Calculated properties

triclinic AgAlGeSe3S (P1)
functional: HSE06
E_f: -0.60 eV/atom

B1 KBr
functional: optB86b-vdW
E_f: -1.82 eV/atom
experiment: formation enthalpy = -393.9 kJ/mol (compiled standard enthalpy)

cubic Cs2ZnGeCl6 (Fm-3m)
functional: PBEsol
E_f: -1.47 eV/atom

monoclinic RbBiO2 (C2/c)
functional: r2SCAN+D3(BJ)-ATM
remark: doubtful: it includes the strain energy of another functional's geometry
E_f: -1.50 eV/atom

hexagonal Na3Li2Co3N3 (P-62m)
functional: r2SCAN
E_f: -0.22 eV/atom

orthorhombic NaOsO3 (Pnma)
functional: MS2
E_f: -1.24 eV/atom

orthorhombic Zr3GaC (Cmcm)
functional: r2SCAN
E_f: -0.81 eV/atom

CaPS3 (R-3)
functional: r2SCAN+rVV10
remark: doubtful: it includes the strain energy of another functional's geometry
E_f: -1.25 eV/atom

orthorhombic EuAuSn (Imm2)
functional: r2SCAN
E_f: -0.84 eV/atom

tetragonal BaCaSb (P4/nmm)
functional: HSE06
remark: doubtful: it includes the strain energy of another functional's geometry
E_f: -0.93 eV/atom

Sc12Mg3Hf (P4/mmm)
functional: r2SCAN
E_f: 0.05 eV/atom

hexagonal BaZnSn (P63/mmc)
functional: optB88-vdW
E_f: -0.61 eV/atom

orthorhombic CsCuZrS3 (Cmcm)
functional: PBE
E_f: -1.30 eV/atom

MgGa2GeN4 (I-42m)
functional: HSE06
E_f: -0.57 eV/atom

EuIn2Pb (P4/mmm)
functional: r2SCAN
E_f: -0.48 eV/atom

tetragonal Cs2NaAuF6 (I4/mmm)
functional: r2SCAN
E_f: -2.33 eV/atom

monoclinic BC9N2 (Cm)
functional: r2SCAN+U+rVV10
E_f: -0.12 eV/atom

chalcopyrite CdSnP2
functional: r2SCAN+rVV10
E_f: -0.16 eV/atom
experiment: formation enthalpy = -89.8 kJ/mol

orthorhombic La5AuSn2 (Pbam)
functional: r2SCAN+D3(BJ)
E_f: -0.79 eV/atom

monoclinic SnPbGe3Si (Cc)
functional: WC
remark: doubtful: it includes the strain energy of another functional's geometry
E_f: 0.16 eV/atom

orthorhombic BiNi2TiO6 (P212121)
functional: r2SCAN+U+rVV10
E_f: -1.80 eV/atom

Y2PtCu3 (Pmm2)
functional: r2SCAN
E_f: -0.53 eV/atom

ZrNbZn6 (P4/mmm)
functional: optB86b-vdW
E_f: -0.22 eV/atom

Cs2CdSnBr6 (Fm-3m)
functional: r2SCAN+rVV10
E_f: -1.42 eV/atom